Simulation summary

| Formula | Symmetry | Case | Theory | Remark | Result | measured |
|---|---|---|---|---|---|---|
| ZnGa4TcTe8 | P-4 | - | r2SCAN+rVV10 | - | energy gain of the most stable spin configuration, collinear or otherwise, over ferromagnetic alignment 75 meV per magnetic atom | - |
| zinc-blende BP | F-43m | - | LDA | - | theoretical smallest direct gap 3.392 eV | BP (F-43m): smallest direct gap = 4.25 eV (film, photo- and electroreflectance) |
| ZnSe | - | +2% biaxial strain in the (111) plane, other dimensions held | PBEsol | - | min. optical phonon freq. at Γ (imag. as negative) 194.4 cm-1 | - |
| AlB2-type YB2 | - | -0.75% biaxial strain in the (10-10) plane | r2SCAN | without LO-TO splitting | ω_max(Γ) 634 cm-1 | - |
| LiInS2 | Pmc21 | - | PET-OMAD | - | isochore slope dP/dT at room temperature computed with a machine-learned force field 1.03 MPa/K | - |
| Sr7UGe8 | Cmm2 | - | PBE | - | average volume per atom 28.4 Å^3/atom | - |
| SrNF | C2/m | - | r2SCAN+rVV10 | - | ΔE_f -2.44 eV/atom | - |
| Sb2TeSe2 | R3m | - | HSE06 | - | theoretical minimum direct band gap 0.64 eV | - |
| MgCdZn2O4 | P3m1 | 1 + 1 superlattice | r2SCAN | - | theoretical electronic band gap 0.83 eV | - |
| defect chalcopyrite CdAl2S4 | I-4 | - | r2SCAN+D4 | - | ΔE_f -1.16 eV/atom | - |
| GaSe | C2/m | - | HSE06+D3 | - | ΔE_f -0.59 eV/atom | GaSe (phase not stated): formation enthalpy = -158.99 kJ/mol (298 K) |
| rhombohedral Bi2Te3 | R-3m | - | optB86b-vdW | - | mass density 7.59 g/cm^3 | density = 7.73 g/cm³ (298 K) |